Computed values

compound & symmetry & case & method & remark & result & measured \\
\hline
Zr$_{3}$GeN$_{2}$ & P6$_{3}$/mmc & - & r2SCAN meta-GGA & - & formation energy -1.49 eV per atom & - \\
c-boron monophosphide & - & biaxial ε$_{∥}$ = -1%, (110) plane & GGA-PBEsol & - & volume 11.4 Å³ per atom & unstrained BP (F-43m): volume 11.77 Å³/atom (diffraction) \\
orthorhombic CsPbBr3 & Pnma & - & r2SCAN+rVV10 & - & elastic constant (C44) 9.6 GPa; elastic constant (C55) 8.4 GPa; elastic constant (C66) 12.7 GPa & - \\
Fe$_{5}$B$_{2}$P & I4/mcm & - & r2SCAN meta-GGA & - & absorption of a small sphere in water (400 to 700 nm) 17 μm²/μm³; absorption of a small sphere in water (700 to 1350 nm) 5.5 μm²/μm³ & - \\
Mg-Pt-Zn compound MgPtZn$_{2}$ & I4/mmm & - & r2SCAN meta-GGA & - & superconducting temperature at other mu star (0.10) 0.00 K; superconducting temperature at other mu star (0.16) 0.00 K & - \\
ytterbium silicide Yb$_{3}$Si$_{5}$ & P31m & Zn-on-Si substitution (3-fold site), 1 out of 15 & r2SCAN meta-GGA & doubtful & density of states within about 0.4 eV of the Fermi level 3.917 states/eV per atom & - \\
Y-Mg-Al compound YMgAl & P-62m & (10-10)-oriented surface, outermost layer YMgAl, subsurface Mg and, on the other side, outermost layer Mg, subsurface Al & r2SCAN meta-GGA & - & mean surface energy 1.33 J/m²; mean tensile surface stress averaged over directions 0.5 N/m & - \\
Sc-Cu-Zn compound ScCu$_{4}$Zn & F-43m & - & r2SCAN meta-GGA & - & mean Bader charge (Sc) 1.60 e; mean Bader charge (Cu) -0.39 e; mean Bader charge (Zn) -0.04 e & - \\